First-principles data

crystal, space group, case, functional, remark, result, measured
CsCr₂ZrO₈, P3̄m1, -, r2SCAN+U, -, calculated band gap of the insulating spin channel 3.09 eV, -
wolframite InNbO₄, -, -, r²SCAN, -, hole Fröhlich mass 2.2 m₀; Frohlich mass (electron) 1.3 m₀, -
Zn2SiO4, I-42m, -, PET-OMat-S (machine-learned potential), without LO-TO splitting, top zone-centre optical mode 867 cm-1, -
ordered ScMgIn₀.₅Ga₀.₅, P6̄m2, -, r²SCAN, -, stiffness coefficient c11 128 GPa; stiffness coefficient c12 41.5 GPa; stiffness coefficient c13 35.3 GPa; stiffness coefficient c33 111 GPa; stiffness coefficient c44 50.8 GPa, -
CaBiO(PO₄), P1̄, -, HSE, -, calculated energy band gap 4.79 eV, -
BaAl4S7, Pmn21, -, r²SCAN, -, modulus of elasticity in shear 20.8 GPa; modulus of elasticity in tension 52.1 GPa; ν 0.25; density ρ 2.82 g cm⁻³; bulk modulus (K) 35.1 GPa; universal anisotropy factor A_U 0.26, -
SrCaBN₂F, Pnma, -, "a hybrid's calculation of manganese's light (HSE06 ΔSCF on r2SCAN+U's structure, scaled to measurement)", -, emission energy E_em of Mn²⁺ 2.09 eV, -
GdRh₃Si₂, P6/mmm, -, r²SCAN, -, "real relative permittivity (n² − k²) at 633 nm -0.04; optical dielectric constant (imaginary part, 633 nm) 18", -
AlCrSbO₆, P4₂nm, -, r2SCAN+U and HSE06, -, ε_s 18.0, -
Bi₂O₂Se (103) (I4/mmm)/AlGaAs₂ (100) (P4̄m2) [zincblende (110)] interface, -, -, r2SCAN+rVV10 with HSE06 band edges, -, valence-band offset (Bi₂O₂Se minus AlGaAs₂) -0.68 eV, -
PdGaO2, P63/mmc, -, r²SCAN, -, net spin moment 0.00 μ_B/atom, -
V₃Pd₁₂Al, P4/mmm, -, r²SCAN, -, cell volume per atom 14.6 Å3/atom, -
AgAuCl4, C2/c, Li on Ag's site, r2SCAN+rVV10 with HSE06 band edges, -, "ZPL energy for electron capture by the +1 charge state 1.55 eV; Franck–Condon shift for electron capture at charge +1 0.40 eV; mean energy of the phonons coupled to electron capture by a center of charge +1 21 meV; HR factor S, lower limit (e⁻ capture, charge state +1) 18.8; classical NMP barrier (e⁻ capture, initial charge state +1) 0.83 eV; luminescence peak if a centre of charge +1 captures an electron radiatively 1.15 eV", -
Zr₄Mo₃, P6/mmm, -, r²SCAN, -, K_0 147 GPa, -
Ti₂Co, I4/mmm, +1.2% uniaxial strain along [110], r²SCAN, -, cell volume per atom 14.5 Å3/atom, unstrained Ti2Co (Fd-3m): volume = 12.70 Å³/atom (diffraction)
IrSbSe4, C2/m, holes, r2SCAN + SOC, "The undoped crystal's own electrons and holes change the coefficient by 10 μV/K or more up to 10¹⁸ per cm³ at 600 K and up to 10¹⁹ at 900 K, and the second set's often at heavier doping and lower temperature too. Those values hang on the gap, and on giving electrons and holes the same relaxation time. r2SCAN usually makes a gap too narrow. HSE06 gives these bands a gap of 0.95 eV", S at carrier concentration 1e+18 cm⁻³ and T = 900 K 98 uV/K; S at carrier concentration 1e+19 cm⁻³ and T = 900 K 310 uV/K; S at carrier concentration 1e+20 cm⁻³ and T = 900 K 308 uV/K; S at carrier concentration 1e+21 cm⁻³ and T = 900 K 156 uV/K, -